| compound | symmetry | measured | functional | result |
|---|---|---|---|---|
| strontium uranium hafnium nitride (Sr₂UHfN₄) | P2/m | - | DFT-r2SCAN | energy above hull 24 meV/atom; cohesive energy 5.83 eV/atom; states at Fermi level 0.36 per eV per atom; unenhanced Sommerfeld coefficient 6.80 mJ/(mol K²); density 8.79 g/cm³; formation energy with spin-orbit coupling -1.521 eV/atom |
| Ca-Mg compound CaMg | Pm3̄m | - | r2SCAN, harmonic | ratio of the lowest phonon gap's upper edge to its lower (1 if there is no gap) by r2SCAN 1; zero-point energy by r2SCAN 26.2 meV per atom; vibrational entropy at 298 K by r2SCAN 73.6 J/(mol K) |
| calcium hafnium niobium nitride (Ca₃HfNb₃N₈) | R3̄m | - | DFT-r2SCAN | energy above hull 60 meV/atom; cohesive energy 6.06 eV/atom; states at Fermi level 0.16 per eV per atom; unenhanced Sommerfeld coefficient 5.9 mJ/(mol K²); density 5.92 g/cm³; formation energy with spin-orbit coupling -1.382 eV/atom |
| Hf-Pd-Al compound HfPd₂Al | P6₃/mmc | HfPd2Al (cubic Heusler, Fm-3m): linear thermal expansion coefficient = 14 10⁻⁶/K (293 to 723 K, high-temperature powder x-ray diffraction) | DFT-PBEsol | mean linear thermal expansion coefficient at 300 K 9.002 10⁻⁶/K; mean Grüneisen parameter at 300 K 1.920; heat capacity at constant pressure at 300 K 96.52 J/(mol K); entropy at 298.15 K 136.92 J/(mol K) |
| ordered Ti₃In₀.₇₅Al₀.₂₅ | P4/mmm | - | DFT-r2SCAN | energy above hull 19 meV/atom; cohesive energy 4.39 eV/atom; states at Fermi level 0.71 per eV per atom; unenhanced Sommerfeld coefficient 6.72 mJ/(mol K²); density 5.37 g/cm³ |
| ordered In₄.₅Ga₀.₅Bi | P4/mmm | - | DFT-r2SCAN | cohesive energy 2.37 eV/atom; states at Fermi level 0.40 per eV per atom; unenhanced Sommerfeld coefficient 5.64 mJ/(mol K²); density 7.80 g/cm³; formation energy with spin-orbit coupling 0.051 eV/atom |
| copper titanium phosphide (CuTiP₂) | P4/nmm | - | PBEsol+DMFT | electronic heat capacity coefficient γ 4.004 mJ/(mol K²) |
| NaSi₂N₃ | Cmc2₁ | - | DFT-r2SCAN | vibrational entropy (50 K) 1.2 J/(mol K); vibrational entropy (100 K) 10.2 J/(mol K); vibrational entropy (200 K) 40.8 J/(mol K); vibrational entropy (298 K) 71.4 J/(mol K); vibrational entropy (600 K) 148.8 J/(mol K); vibrational entropy (1000 K) 217.8 J/(mol K) |
| Zr3Fe2Ga4 | C2/m | - | DFT-r2SCAN | energy above hull 83 meV/atom; cohesive energy 4.65 eV/atom; states at Fermi level 0.46 per eV per atom; unenhanced Sommerfeld coefficient 9.72 mJ/(mol K²); density 7.21 g/cm³ |
| Sr-Pd-Cu-Ga compound SrPd₂CuGa₄ | R3̄m | - | DFT-r2SCAN | energy above hull 97 meV/atom; cohesive energy 3.64 eV/atom; states at Fermi level 0.34 per eV per atom; unenhanced Sommerfeld coefficient 6.48 mJ/(mol K²); density 7.30 g/cm³ |
| La-Sc-Zn compound La₂ScZn | Imm2 | - | DFT-r2SCAN | energy above hull 56 meV/atom; cohesive energy 3.49 eV/atom; states at Fermi level 1.05 per eV per atom; unenhanced Sommerfeld coefficient 9.92 mJ/(mol K²); density 5.69 g/cm³ |
| lithium tantalum oxide (Li₃TaO₄) | C2/m | - | DFT-r2SCAN | vibrational entropy (50 K) 8.0 J/(mol K); vibrational entropy (100 K) 27.2 J/(mol K); vibrational entropy (200 K) 83.2 J/(mol K); vibrational entropy (298 K) 136.0 J/(mol K); vibrational entropy (600 K) 254.4 J/(mol K); vibrational entropy (1000 K) 352.0 J/(mol K) |
| Ti-Ag compound TiAg₂ | P6/mmm | - | PET-OMAD-S (machine-learned potential) | lowest optical phonon at the zone centre (negative if imaginary) 22.66 cm⁻¹; mean linear thermal expansion coefficient at 300 K 9.473 10⁻⁶/K; thermal expansion coefficient across the c axis at 300 K 15.80 10⁻⁶/K; thermal expansion coefficient along the c axis at 300 K -3.185 10⁻⁶/K; mean Grüneisen parameter at 300 K 1.403; heat capacity at constant pressure at 300 K 72.33 J/(mol K) |
| Y-Ta-Pd compound YTaPd₆ | P4/mmm | - | DFT-r2SCAN | energy above hull 18 meV/atom; cohesive energy 5.26 eV/atom; states at Fermi level 0.33 per eV per atom; unenhanced Sommerfeld coefficient 6.16 mJ/(mol K²); density 11.69 g/cm³; formation energy with spin-orbit coupling -0.675 eV/atom |
| Cr-Mn-Al compound CrMnAl | P3m1 | - | DFT-r2SCAN | energy above hull 27 meV/atom; cohesive energy 3.63 eV/atom; states at Fermi level 0.17 per eV per atom; unenhanced Sommerfeld coefficient 1.23 mJ/(mol K²); density 5.25 g/cm³ |
| Rh-Zn-Al compound Rh₄ZnAl₅ | P4/mmm | - | DFT-r2SCAN | energy above hull 51 meV/atom; cohesive energy 5.03 eV/atom; states at Fermi level 0.30 per eV per atom; unenhanced Sommerfeld coefficient 7.0 mJ/(mol K²); density 7.53 g/cm³ |
| ordered ZnGa₀.₅Al₀.₅ | P4/mmm | - | DFT-r2SCAN | energy above hull 72 meV/atom; cohesive energy 2.27 eV/atom; states at Fermi level 0.29 per eV per atom; unenhanced Sommerfeld coefficient 1.38 mJ/(mol K²); density 6.10 g/cm³ |
| Sr-Sn compound SrSn | Cmcm | SrSn (CrB type, Cmcm): density = 5.02 g/cm³ (X-ray diffraction) | DFT-r2SCAN | energy above hull 14 meV/atom; cohesive energy 3.31 eV/atom; states at Fermi level 0.38 per eV per atom; unenhanced Sommerfeld coefficient 1.82 mJ/(mol K²); density 4.91 g/cm³; formation energy with spin-orbit coupling -0.783 eV/atom |
| titanium gold oxide (Ti₂AuO) | Cmcm | - | DFT-r2SCAN | energy above hull 119 meV/atom; cohesive energy 5.44 eV/atom; states at Fermi level 0.64 per eV per atom; unenhanced Sommerfeld coefficient 6.08 mJ/(mol K²); density 9.64 g/cm³; formation energy with spin-orbit coupling -1.551 eV/atom |
| CoB | Pnma | heat capacity = 34.6 J/(mol K) (B27, 298 K) | DFT-r2SCAN | isochoric heat capacity (50 K) 2.2 J/(mol K); isochoric heat capacity (100 K) 10.8 J/(mol K); isochoric heat capacity (200 K) 26.2 J/(mol K); isochoric heat capacity (298 K) 35.4 J/(mol K); isochoric heat capacity (600 K) 45.2 J/(mol K); isochoric heat capacity (1000 K) 48.2 J/(mol K) |
| Tb-Fe-Bi compound Tb₆FeBi₂ | P6̄2m | - | r2SCAN+rVV10 | states at Fermi level 0.59 per eV per atom; unenhanced Sommerfeld coefficient 12.60 mJ/(mol K²); density 9.45 g/cm³; net moment without 4f moments 0.00 μB per formula unit |
| Li4MgPt2Al | P-4m2 | - | DFT-r2SCAN | energy above hull 1 meV/atom; cohesive energy 3.51 eV/atom; states at Fermi level 0.29 per eV per atom; unenhanced Sommerfeld coefficient 5.52 mJ/(mol K²); density 6.77 g/cm³; formation energy with spin-orbit coupling -0.623 eV/atom |
| CaRhSi | P4/nmm | - | PBEsol+DMFT | electronic heat capacity coefficient γ 3.411 mJ/(mol K²) |
| Y-Pd-In-Sn compound Y₃Pd₃In₂Sn | Amm2 | - | DFT-r2SCAN | energy above hull 0.0 meV/atom; cohesive energy 4.57 eV/atom; states at Fermi level 0.52 per eV per atom; unenhanced Sommerfeld coefficient 10.89 mJ/(mol K²); density 7.95 g/cm³; formation energy with spin-orbit coupling -0.933 eV/atom |
| In2GaAs3 | I-4m2 | - | r2SCAN+rVV10 | vibrational entropy (50 K) 31.8 J/(mol K); vibrational entropy (100 K) 82.8 J/(mol K); vibrational entropy (200 K) 163.8 J/(mol K); vibrational entropy (298 K) 218.4 J/(mol K); vibrational entropy (600 K) 319.8 J/(mol K); vibrational entropy (1000 K) 396.0 J/(mol K) |
| W2FePt | I4/mmm | - | DFT-r2SCAN | energy above hull 169 meV/atom; cohesive energy 6.57 eV/atom; states at Fermi level 0.44 per eV per atom; unenhanced Sommerfeld coefficient 4.16 mJ/(mol K²); density 17.61 g/cm³; formation energy with spin-orbit coupling 0.011 eV/atom |
| silver nickel fluoride (AgNiF₃) | R3̄c | - | r2SCAN+U | vibrational entropy (50 K) 18.5 J/(mol K); vibrational entropy (100 K) 51.0 J/(mol K); vibrational entropy (200 K) 108.0 J/(mol K); vibrational entropy (298 K) 150.0 J/(mol K); vibrational entropy (600 K) 231.5 J/(mol K); vibrational entropy (1000 K) 294.0 J/(mol K) |
| yttrium platinum germanide (YPtGe) | Pnma | - | DFT-r2SCAN | isochoric heat capacity (50 K) 29.4 J/(mol K); isochoric heat capacity (100 K) 54.9 J/(mol K); isochoric heat capacity (200 K) 68.7 J/(mol K); isochoric heat capacity (298 K) 72.0 J/(mol K); isochoric heat capacity (600 K) 74.1 J/(mol K); isochoric heat capacity (1000 K) 74.7 J/(mol K) |
| MgAl₂O₄ spinel | - | standard entropy = 80.63 J/(mol K) (spinel, 298 K, calorimetry) | r2SCAN, harmonic | ratio of the lowest phonon gap's upper edge to its lower (1 if there is no gap) by r2SCAN 1; zero-point energy by r2SCAN 88.1 meV per atom; vibrational entropy at 298 K by r2SCAN 79.1 J/(mol K) |
| scandium vanadium silicide (Sc₂V₃Si₄) | P4₁2₁2 | - | DFT-r2SCAN | energy above hull 0.0 meV/atom; cohesive energy 5.31 eV/atom; states at Fermi level 0.42 per eV per atom; unenhanced Sommerfeld coefficient 9.00 mJ/(mol K²); density 4.42 g/cm³ |
| yttrium scandium nickel silicide (YScNi₂Si₄) | Amm2 | - | DFT-r2SCAN | energy above hull 12 meV/atom; cohesive energy 5.33 eV/atom; states at Fermi level 0.35 per eV per atom; unenhanced Sommerfeld coefficient 6.56 mJ/(mol K²); density 4.88 g/cm³ |
| Pd-In-Sn compound Pd₄In₃Sn | Im3̄m | - | DFT-r2SCAN | energy above hull 49 meV/atom; cohesive energy 3.86 eV/atom; states at Fermi level 0.27 per eV per atom; unenhanced Sommerfeld coefficient 5.12 mJ/(mol K²); density 10.44 g/cm³; formation energy with spin-orbit coupling -0.502 eV/atom |